Calculated properties

crystal  space group  case  experiment  method  remark  result
Si4C3Ge  P-43m  -0.5% biaxial strain parallel to (001)  -  BEEF-vdW  -  density of states within about 0.2 eV of the Fermi level 0.140 states/eV per atom; energy relative to the unstrained cell 0.609 meV/atom; mean in-plane stress, positive in tension -1.476 GPa
Mn2FeIr intermetallic  Fm-3m  -  -  r2SCAN meta-GGA  -  lattice constant a 5.936 Å; density 11.37 g/cm³; mean distance to the nearest neighbour 2.570 Å; mean distance from Fe to its 8 nearest neighbours 2.570 Å; mean distance from Mn to its 8 nearest neighbours 2.570 Å
crystalline V/HfO2 gate stack, with 2 O/nm² at the interface  -  -  -  r2SCAN meta-GGA  a learned potential made the glass  work function of the parted electrode 4.723 eV; unrelaxed work of separation 3.379 J/m²
hexagonal Tb(0001) grown on orthorhombic Sr2PdO3(001)  -  -  -  r2SCAN+rVV10  this method failed a lab check: work of separation  work of separation 2.70 J/m²
Li4ZrGa6Al9  R-3m  -  -  r2SCAN meta-GGA  -  shear modulus 46 GPa; Young's modulus 115 GPa
Ba2Pt4GeSb3  P-4m2  +0.8% biaxial strain in the (110) plane  -  r2SCAN meta-GGA  -  energy relative to the unstrained cell 0.952 meV/atom; mean in-plane stress, positive in tension 0.923 GPa
hexagonal Pt2Ge(10-11) grown on cubic CaO(100)  -  -  -  r2SCAN+rVV10  this method failed a lab check: work of separation  work of separation 1.32 J/m²
zirconium sulfide ZrS2  P-3m1  -  -  r2SCAN+rVV10  -  exfoliation energy 18.0 meV/Å²; exfoliation energy 70 meV/atom; layer ionisation energy 6.79 eV; layer electron affinity 5.27 eV
lithium silver telluride LiAgTe  F-43m  -  -  HSEsol  -  calculated least direct gap 1.56 eV; calculated band gap with spin-orbit coupling 1.32 eV; density 5.80 g/cm³; energy above competing phases -12 meV/atom
MgCo6As3P  Amm2  -  -  r2SCAN meta-GGA  -  field gradient Vzz (Mg) 0.60 ×10²¹ V/m²; field gradient's asymmetry (Mg) 0.05; quadrupole coupling size (Mg) 2.89 MHz; highest NQR line (Mg) 0.867 MHz; field gradient Vzz (P) -3.49 ×10²¹ V/m²; field gradient's asymmetry (P) 0.67
TaNbWMo  Imm2  -  -  r2SCAN meta-GGA  -  volume 16.8 Å³ per atom
C9H19Cl2N3O5Pt  P-1  -  -  r2SCAN+rVV10  -  energy above hull 198 meV/atom; cohesive energy 4.33 eV/atom; density 2.33 g/cm³; formation energy with spin-orbit coupling -0.453 eV/atom
Mg5In3  Cmmm  -  -  r2SCAN meta-GGA  -  mean Bader basin volume (Mg) 9.3 Å³; mean Bader basin volume (In) 44.5 Å³
rutile SnO2  P42/mnm  shear strain of +1.2% between the [001] and [110] directions  unstrained SnO2 (P42/mnm): band gap 3.6 eV (300 K, optical)  HISS  -  calculated band gap 4.39 eV
amorphous InSiWOx (In:Si:W = 50:30:20)  -  -  -  r2SCAN+rVV10  a learned potential made the glass  Cahill-Pohl minimum thermal conductivity at 300 K 0.78 W/(m K); Cahill-Pohl minimum thermal conductivity at high temperature 0.84 W/(m K); longitudinal speed of sound 4.21 km/s; transverse speed of sound 2.20 km/s
MgMoO4·H2O  P-1  H_i, Δμ at the growth limit of lowest defect ΔH_f  -  r2SCAN with HSE06 band edges  -  formation energy with Fermi level in mid gap 0.47 eV